Simulation summary

We ran DFT (PBEsol) on CaBC7 [P-6m2] (wavelength: 633, thickness: 10) and found that its a* (CIE 1976 L*a*b*) is -3, its b* is -20, its chroma is 20, its planar-surface αs is 56 %, its visible light transmission (VLT) at 10 nm film thickness is 69 % and its spectral bandwidth of optical hyperbolicity is 0.29 eV. When antiperovskite La3InO [Pm-3m] is calculated with DFT (r2SCAN), the V/N is 26.3 A^3/atom. When NaSnP [P63mc] is calculated with r2SCAN+rVV10, the V/N is 25.1 A^3/atom. We ran DFT (r2SCAN) on the Th-In compound Th2In [I4/mcm] and found that its density is 10.39 g/cm³, its decomposition energy ΔEd (compound minus competing phases) is 8 meV atom⁻¹, its atomisation energy per atom is 5.04 eV atom⁻¹ and its DOS at EF is 0.81 per eV per atom. When SnSi5C6 [Cm] is calculated with DFT (r2SCAN), the directional harmonic mean hole mass ⟨1/mh*⟩⁻¹ is 0.526 m₀. When Cs2ZnH4 (cesium zinc hydride) [P-3m1] is calculated with r2SCAN+rVV10, the V/N is 22.2 A^3/atom. We ran DFT (LDA) on L12 Zr3Al (pressure: 6 GPa) and found that its calculated band gap Eg is 0.00 eV. Measurements on Zr3Al (Pm-3m) at ambient pressure find a band gap of 0 eV (a metal, no gap). We ran PET-OMAD-S (machine-learned potential) on Li2AuGe (lithium gold germanide) [F-43m] and found that its V/N is 14.5 A^3/atom. Experimentally, it has a volume of 14.68 Å³/atom (diffraction). When Li2ZrN2 [P-3m1] is calculated with DFT (PBEsol), the V/N is 10.0 A^3/atom. When LiGaO2 [I-42d] is calculated with a calculation of effective masses (r2SCAN on HSE06's structure, without spin-orbit coupling), the hole effective mass in the lightest direction is 2.05 m₀, the effective hole mass mh* along the direction of largest mass is 2.48 m₀, the energy separation between the highest and second-highest valence bands at the VBM k-point is 0.00 eV, the minimum interband spacing to the next-higher band over near-edge electron states is 3.03 eV and the minimum splitting between the top two valence bands near the VBM is 0.00 eV. When ordered Mg0.5Cd0.5F2 [I41/a] is calculated with hybrid DFT (HSE06), the calculated band gap Eg is 6.76 eV. We ran r2SCAN+rVV10 on K2PdClF3 [Amm2] and found that its density is 3.45 g/cm³, its decomposition energy ΔEd (compound minus competing phases) is -1 meV atom⁻¹ and its atomisation energy per atom is 3.69 eV atom⁻¹. When Li2GeTe2 [Pmn21] is calculated with r2SCAN+rVV10, the formation enthalpy is -0.66 eV atom⁻¹. We ran isotropic Eliashberg theory in PBEsol on the Y-Cu-Sn compound YCuSn [P63mc] and found that its isotropic Migdal–Eliashberg critical temperature is 0.0 K. We ran mBJ on wurtzite AlSb [P63mc] (+1.5% shear strain between [11-20] and [0001]) and found that its calculated band gap Eg is 1.55 eV. Experimentally, unstrained AlSb (F-43m) has a band gap of 1.62 eV (300 K). When HgAl2O4 (mercury aluminum oxide) [I-4] is calculated with DFT (PBE), the formation enthalpy is -2.15 eV atom⁻¹. When K3Cl2F5 [P-3m1] is calculated with hybrid DFT (HSE06), the calculated band gap Eg is 5.22 eV. We ran DFT (r2SCAN) on Ru2Ir4P3 [I-4m2] and found that its density is 13.89 g/cm³, its atomisation energy per atom is 6.14 eV atom⁻¹ and its DOS at EF is 0.65 per eV per atom. When CaGaSiH [P3m1] (under biaxial strain of -1.5% in the (0001) plane) is calculated with PBEsol on HSE06 bands with spin–orbit coupling, the direction-averaged μe at 300 K is 316.4 cm²/Vs, the average in-plane electron mobility at 300 K (strain plane) is 372.4 cm²/Vs, the electron drift mobility at 300 K, perpendicular to the strain plane is 204.5 cm²/Vs, the one-third of the trace of the hole mobility tensor at 300 K is 369.8 cm²/Vs, the mean in-plane hole mobility at 300 K (plane of strain) is 401.3 cm²/Vs and the hole drift mobility perpendicular to the plane of strain (T = 300 K) is 306.9 cm²/Vs. When beta-silicon carbide is calculated with DFT (PBEsol), the C44 is 244.9 GPa, the Poisson's ratio (Hill) is 0.169, the empirical Vickers hardness estimate is 28.37 GPa, the longitudinal acoustic velocity (polycrystalline average) is 12.10 km s⁻¹, the vt (polycrystal) is 7.637 km s⁻¹ and the θD^el is 1149 K. In experiments on it, the C44 is 256 GPa (β, single crystal, 298 K), the Poisson's ratio is 0.14 (3C (β)), the Vickers hardness is 34 GPa, the longitudinal speed of sound is 11.2 km/s (cubic) and the Debye temperature is 1200 K (3C). In experiments on SiC (phase not stated), the transverse speed of sound is 7600 m/s, or 7.6 km/s (ceramic, 1.8% porosity). When the Zr-Co-Al compound ZrCoAl [Cmcm] is calculated with DFT (r2SCAN), the compression modulus is 121 GPa. When Cd5HgS3Te3 [Pm] is calculated with PET-OMAD-S+D3(BJ) (machine-learned potential), the Voigt–Reuss–Hill shear modulus is 14.15 GPa, the Young's modulus (Voigt–Reuss–Hill average) is 38.97 GPa, the Poisson's ratio (Hill) is 0.377, the longitudinal acoustic velocity (polycrystalline average) is 3.425 km s⁻¹, the vt (polycrystal) is 1.523 km s⁻¹ and the θD^el is 168.2 K. When Na4CuMn5O10 [P-1] is calculated with DFT (r2SCAN), the V/N is 10.6 A^3/atom. We ran vdW-DF-cx on SnS (tin monosulfide) [P21/m] and found that its net magnetization is 0.00 μ_B/atom.